Computed values

Within PBE0, La_Zr–Al_Hf in ordered Hf0.5Zr0.5O2 (Pc, #7) (an ordered alloy) (remark: Al_Hf–La_Zr(0) can rearrange into a lower defect; the host may rearrange around Al_Hf–La_Zr(0); Al_Hf–La_Zr can rearrange into a lower defect) is found to have a (0/-2) defect level above the top of the valence band of 1.93 eV. Within r2SCAN0, ordered Mg0.5Zn0.5O (P3m1, #156) (-1% biaxial strain in the (0001) plane) is found to have a computed smallest direct gap of 4.356 eV. In the lab, Mg0.5Zn0.5O (alloy, P63mc) shows a band gap of 4.5 eV (film). CsCuNpTe3 (Cmcm, #63) was studied in r2SCAN+rVV10, where its EFG Vzz (Cs) equals 4.03 ×10²¹ V/m², its EFG asymmetry parameter η at the Cs site equals 0.72, its magnitude of the Cs quadrupole coupling constant equals 0.334 MHz, its highest NQR transition frequency for Cs equals 0.068 MHz, its EFG Vzz (Cu) equals -0.37 ×10²¹ V/m² and its EFG asymmetry parameter η at the Cu site equals 0.11. CeS2 (cerium disulfide) (P4/nmm, #129) was studied in r2SCAN, where its density of states within about 0.4 eV of the Fermi energy equals 1.706 states/eV per atom. Rb2LiMnCl6 (P-3m1, #164) was studied in r2SCAN+U+rVV10, where its energy above the ground-state hull equals 11 meV/atom. TaNi14Al (P4/mmm, #123) was studied in r2SCAN, where its tantalum site moment equals -0.10 μB. La3YMg4 (P4/mmm) was studied in r2SCAN, where its unscreened free-electron (Drude) plasma energy equals 2.68 eV, its lowest unscreened intraband plasma energy over electric-field directions equals 2.01 eV, its lowest plasmon energy equals 10.58 eV, its quasi-static Q_LSPR (−ε1/ε2) at 633 nm equals 0.51, its solar absorptance of an opaque sample equals 39 % and its luminous transmittance T_lum for a 10 nm thin film equals 30 %. Tl2SrNb6Cl18 (R-3) was studied in r2SCAN, where its Cl 3p-band center vs. VBM (occupied states) equals -4.38 eV. Ga in place of Si at the interface of Pt2Si(001) on Si(001) (0.84×10¹⁴ per cm²) was studied in r2SCAN (remark: another sort of site lies lower; the contact is strongly strained; an idealized interface; this method failed its lab check), where its energy change on moving the impurity from bulk silicon to the interface equals -0.61 eV and its bulk-to-interface segregation energy ΔE_seg (Pt2Si bulk reference) equals -0.56 eV. Within r2SCAN+rVV10 with HSE06 band edges, a cubic LaMg(100)/orthorhombic CoAsS(010) Schottky contact (remark: this method failed a lab check: a barrier's change between two metals on one substrate) is found to have a Schottky barrier height for electrons of 0.766 eV and a Schottky barrier height for holes of 1.02 eV. Si2CGe (R3m) was studied in PBEsol, where its lowest zone-center optical phonon frequency (negative if imaginary) equals 52.13 1/cm. Within optB88-vdW, Bi2Te3-type diindium tritelluride (+4.5% uniaxial strain along [11-20], other dimensions held) (remark: doubtful: the result may owe much to the strain of another method's geometry) is found to have a density of states within about 0.2 eV of the Fermi energy of 0.321 states/eV per atom.